{"formula": "VBaO3", "sg": "P1", "xc": "r2SCAN+U", "average volume per atom [Å3/atom]": 13.0}
{"formula": "I23 Bi12SiO20(110) with an I23 Bi12GeO20(110) overlayer", "xc": "r2SCAN+rVV10 with HSE06 band edges", "valence band offset of Bi12GeO20 with respect to Bi12SiO20 [eV]": -0.0212, "conduction band offset of Bi12GeO20 with respect to Bi12SiO20 [eV]": -0.0201}
{"formula": "(10-10) hexagonal SnNi3 surface", "case": "terminated by NiSn over 2 Ni", "xc": "r2SCAN", "change in distance of the outermost Ni atoms from the slab midplane on relaxation [angstrom]": -0.20, "change in distance of the outermost Sn atoms from the slab midplane on relaxation [angstrom]": 0.04}
{"formula": "HgZn2Mg3Sr3Ba3N3", "sg": "Pmmm", "xc": "HSE06", "heat of formation [eV per atom]": -0.29}
{"formula": "Sr2Sb2O2S3", "sg": "C2/m", "xc": "HSE06", "computed band gap Eg [eV]": 1.64, "observed": "Sr2Sb2O2S3 (P21/c): band gap = 2.44 eV (powder, diffuse reflectance)"}
{"formula": "IrCrTe", "sg": "Amm2", "xc": "r2SCAN+rVV10", "saturation magnetization [T]": 0.056, "spin polarization of the density of states at the Fermi level [%]": -22}
{"formula": "KRbO", "sg": "R-3m", "xc": "DD-r2SCANH with spin-orbit coupling", "computed band gap Eg [eV]": 4.35}
{"formula": "n = 3 Ruddlesden–Popper Ti3Sr4O10", "xc": "r2SCAN", "average volume per atom [Å3/atom]": 12.6}
{"formula": "K2IrCl5·H2O", "sg": "Pnma", "xc": "r2SCAN", "average volume per atom [Å3/atom]": 21.2}
{"formula": "SnCl2·2H2O", "sg": "P21/c", "xc": "r2SCAN+rVV10", "avg. on-site spring constant k of Sn [N/m]": 104, "avg. on-site spring constant k of O [N/m]": 545, "avg. on-site spring constant k of H [N/m]": 249, "avg. on-site spring constant k of Cl [N/m]": 53}
{"formula": "SnCd3S3Te", "sg": "Amm2", "xc": "SCAN+rVV10", "mean density of states in a window of roughly ±0.2 eV centred on EF [states/eV per atom]": 0.112}
{"formula": "C12H10N2NiO4", "sg": "C2/c", "xc": "r2SCAN+rVV10", "ratio of bulk to shear moduli (K/G)": 3.40, "compressional wave velocity [km/s]": 3.31, "transverse sound velocity [km/s]": 1.52, "Debye velocity [km/s]": 1.71, "Debye temperature [K]": 230, "minimum lattice thermal conductivity [W/(m·K)]": 0.72}
{"formula": "Au2K2RbCsSb2", "sg": "Pm", "case": "(001) biaxial strain, ε = -1.5%", "xc": "PBEsol", "lowest zone-center optical phonon frequency (negative if imaginary) [cm⁻¹]": 27.53}
{"formula": "CuAuF6", "sg": "R-3", "xc": "SG4", "heat of formation [eV per atom]": -1.10}
{"formula": "P63/mmc Mg(0001)/6H SiC(0001)B stack", "xc": "r2SCAN+rVV10 with HSE06 band edges", "remark": "this method failed a lab check: a barrier's change between two metals on one substrate", "Schottky barrier Φn [eV]": 0.790, "Schottky barrier Φp [eV]": 2.12}
{"formula": "InLuO3", "sg": "P63cm", "case": "temperature: 600 K", "xc": "r2SCAN", "median mean free path of heat-carrying phonons [nm]": 50, "median vg (heat carriers) [km/s]": 2.6, "median phonon scattering time for heat-carrying modes [ps]": 13}
{"formula": "ZnTe", "sg": "Pmmn", "xc": "r2SCAN+rVV10 shifted to the HSE06 gap", "n (E ∥ a, λ = 589 nm)": 3.01, "refractive index n along [010] at λ = 589 nm": 3.15, "nc(589 nm)": 2.95, "observed": "ZnTe (F-43m): refractive index = 3.1 (300 K, near the band gap, on its long-wavelength side); ZnTe (cubic, point group -43m, F-43m): refractive index = 2.93 (single crystal, at 690 nm)"}
{"formula": "CuSbTe3", "sg": "P21/m", "xc": "r2SCAN+rVV10", "Re(ε) at 633 nm": 6.1, "dielectric loss factor ε″ at 633 nm wavelength": 22}
{"formula": "BiTaO5", "sg": "C2/c", "xc": "PBEsol", "heat of formation [eV per atom]": -1.68}
{"formula": "Sr4Rh7P6", "sg": "Im-3m", "xc": "r2SCAN", "principal component of the electric field gradient at the strontium site [×10²¹ V/m²]": 8.69, "Sr-site field-gradient asymmetry parameter": 0.00, "magnitude of CQ(Sr) [MHz]": 64.1, "highest-frequency Sr NQR line [MHz]": 10.7, "principal component of the electric field gradient at the phosphorus site [×10²¹ V/m²]": 1.97, "P-site field-gradient asymmetry parameter": 0.04}
{"formula": "PtNbZr2", "sg": "Ama2", "xc": "r2SCAN", "remark": "metallic, and in good metals electrons carry most of the heat", "ratio of bulk to shear moduli (K/G)": 2.49, "compressional wave velocity [km/s]": 4.95, "transverse sound velocity [km/s]": 2.53, "Debye velocity [km/s]": 2.84, "Debye temperature [K]": 316, "minimum lattice thermal conductivity [W/(m·K)]": 0.78}
{"formula": "Bi2Mg2Sr", "sg": "P-3m1", "case": "H interstitial, in the growth limit that most favours this defect", "xc": "r2SCAN+rVV10 with HSE06 band edges", "defect formation energy at the valence band maximum (q = +1) [eV]": 1.53, "defect formation energy at the valence band maximum (q = -1) [eV]": 1.92}
{"formula": "Ti2NbNi2Al5", "sg": "P4/mbm", "xc": "r2SCAN", "shortest Ni–Al distance [angstrom]": 2.46, "shortest Ti–Ni distance [angstrom]": 2.50, "shortest Nb–Al distance [angstrom]": 2.74}
{"formula": "RhV8", "sg": "I4/mmm", "xc": "r2SCAN", "first-neighbor distance r(V–V) [angstrom]": 2.53, "shortest V–Rh distance [angstrom]": 2.61}